DFT results

Crystal  Space group  Case  experiment  Theory  Remark  Result
hexagonal calcium platinum gold phosphide (Ca2PtAuP2)  P-6m2, No. 187  (001)-plane biaxial strain: +4.5%  -  r²SCAN  -  cell parameter a 4.083 Å; c lattice constant 8.658 Å; theoretical density 6.849 g/cc; average distance from each atom to its closest neighbor 2.610 Å; shortest Pt–neighbor distance in the first coordination shell 2.366 Å; longest center-to-vertex distance in the Pt coordination polyhedron 2.422 Å
Ag2CdSiS4  Pmn21  Te substituting for S (site 1 of 3), 12.5% Te  -  HSE06  -  cell parameter a 7.759 Å; lattice parameter b 7.218 Å; c lattice constant 6.715 Å; d_avg (doped site to nearest atom) 2.479 Å; per-atom volume change ΔV/V0 4.394 %
monoclinic europium(III) tungstate  C2/c, No. 15  -  -  r2SCAN0  -  cell parameter a 7.657 Å; lattice parameter b 11.385 Å; c lattice constant 11.414 Å; β 109.29 degrees
orthorhombic SbSc3Se2  Immm, No. 71  at a pressure of 0.5 GPa  -  r²SCAN  -  cell parameter a 3.949 Å; lattice parameter b 5.620 Å; c lattice constant 11.87 Å; theoretical density 5.226 g/cc; average distance from each atom to its closest neighbor 2.755 Å; ⟨d⟩ from the Sc site to its 6 NNs 2.801 Å
cubic Zr-Ni-In compound ZrNi4In  F-43m, No. 216  Co dopant on a Ni site (CoNi), 1-in-16 replacement  -  r²SCAN  -  cell parameter a 6.858 Å; average of the 6 shortest interatomic distances from the doping site 2.418 Å; per-atom volume change ΔV/V0 -0.166 %
Sn4SiGe3  R3m  -  -  r²SCAN  -  cell parameter a 4.306 Å; c lattice constant 42.55 Å; theoretical density 5.256 g/cc; average distance from each atom to its closest neighbor 2.590 Å
Ti2W2Co2NiPt  Cmmm  -  -  r²SCAN  -  cell parameter a 7.337 Å; lattice parameter b 7.552 Å; c lattice constant 3.894 Å; theoretical density 12.85 g/cc; average distance from each atom to its closest neighbor 2.581 Å; shortest Pt–neighbor distance in the first coordination shell 2.632 Å
monoclinic InSbSeTe2  C2/m, No. 12  [010] axis strained uniaxially by +1%  -  rVV10  -  cell parameter a 19.88 Å; lattice parameter b 4.305 Å; c lattice constant 7.433 Å; theoretical density 6.000 g/cc; average distance from each atom to its closest neighbor 2.908 Å; shortest Se–neighbor distance in the first coordination shell 2.854 Å
trigonal hafnium zirconium tantalum sulfide (HfZrTaS6)  P3m1, No. 156  at a pressure of 0.5 GPa  -  r2SCAN+D3(BJ)  -  cell parameter a 3.544 Å; c lattice constant 17.41 Å; theoretical density 5.636 g/cc; average distance from each atom to its closest neighbor 2.517 Å; shortest Hf–neighbor distance in the first coordination shell 2.515 Å; longest center-to-vertex distance in the Hf coordination polyhedron 2.518 Å
orthorhombic O4PbSi  C2221, No. 20  -  -  r²SCAN  doubtful: two programs disagree under PBEsol  cell parameter a 6.183 Å
trigonal AsBiCs3K2Rb  P3m1, No. 156  -  -  r²SCAN  -  cell parameter a 6.161 Å; c lattice constant 11.73 Å; theoretical density 3.644 g/cc; average distance from each atom to its closest neighbor 3.670 Å
monoclinic Mo4S5Te3  Pm, No. 6  Se dopant on a Te site (SeTe) (site 1 of 3), 1-in-6 replacement  -  r2SCAN+D3(BJ)  -  cell parameter a 5.665 Å; lattice parameter b 3.287 Å; c lattice constant 13.28 Å; average of the 3 shortest interatomic distances from the doping site 2.525 Å; per-atom volume change ΔV/V0 -1.550 %
cubic Sc-Au-Zn compound ScAu2Zn  Fm-3m, No. 225  Y dopant on a Sc site (YSc), 1-in-8 replacement  -  r²SCAN  -  cell parameter a 6.560 Å; average of the 8 shortest interatomic distances from the doping site 2.943 Å; per-atom volume change ΔV/V0 1.551 %
tetragonal AsLa2Sb  P4/mmm, No. 123  -  -  r²SCAN  -  cell parameter a 4.519 Å; c lattice constant 6.396 Å; theoretical density 6.032 g/cc; average distance from each atom to its closest neighbor 3.196 Å
trigonal CMoNZr  P3, No. 143  -  -  r²SCAN  -  cell parameter a 5.350 Å; c lattice constant 5.904 Å
orthorhombic tridymite (silica)  C2221, No. 20  -  a = 5.034, b = 8.755, c = 8.212 Å (diffraction, on the paper's own axes), density 2.26 g/cm³ (α-tridymite)  HSE06  -  cell parameter a 5.029 Å; lattice parameter b 8.853 Å; c lattice constant 8.353 Å; theoretical density 2.146 g/cc; average distance from each atom to its closest neighbor 1.605 Å; shortest Si–neighbor distance in the first coordination shell 1.602 Å
HfCo8  I4/mmm  no spin  -  PBEsol  -  cell parameter a 7.508 Å; c lattice constant 3.483 Å; theoretical density 10.99 g/cc; average distance from each atom to its closest neighbor 2.368 Å
hexagonal perovskite Ba5O15Ta4  -  Hf dopant on a Ta site (HfTa) (3-fold site), 1-in-4 replacement  -  r²SCAN  -  cell parameter a 5.812 Å; c lattice constant 11.97 Å; average of the 3 shortest interatomic distances from the doping site 1.978 Å; per-atom volume change ΔV/V0 1.437 %
hexagonal Mg-In compound Mg4In3  P63/m, No. 176  -  -  r²SCAN  -  cell parameter a 8.368 Å; c lattice constant 5.305 Å
H-phase CSTi2  -  -  a = 3.21, c = 11.22 Å (MAX phase)  HSE06  -  cell parameter a 3.176 Å; c lattice constant 11.176 Å
Cu2ZnSnS4  I-4  Te substituting for Zn, 1 in 4  -  r²SCAN  -  cell parameter a 5.464 Å; c lattice constant 10.98 Å; average of the 4 shortest interatomic distances from the doping site 2.724 Å; per-atom volume change ΔV/V0 3.300 %
orthorhombic Ba-Ag-Au-In compound Ba2AgAuIn  Imm2, No. 44  [010] axis strained uniaxially by +1.2%  -  r²SCAN  -  cell parameter a 4.817 Å; lattice parameter b 10.04 Å; c lattice constant 6.458 Å; theoretical density 7.380 g/cc; average distance from each atom to its closest neighbor 3.153 Å; shortest Ag–neighbor distance in the first coordination shell 2.940 Å
RbYbSe2  R-3m  -  a = 4.137, c = 23.643 Å (single crystal, 200 K, single-crystal X-ray diffraction)  HSE06  doubtful: two programs disagree under PBEsol  cell parameter a 4.150 Å; average distance from each atom to its closest neighbor 2.986 Å; shortest Se–neighbor distance in the first coordination shell 2.840 Å; longest center-to-vertex distance in the Se coordination polyhedron 2.840 Å
hexagonal indium aluminum oxide (In3AlO6)  P-6m2, No. 187  P dopant on an O site (PO) (next to 4 In), 1-in-18 replacement  -  r²SCAN  -  cell parameter a 3.335 Å; c lattice constant 13.43 Å; average of the 4 shortest interatomic distances from the doping site 2.673 Å; per-atom volume change ΔV/V0 6.009 %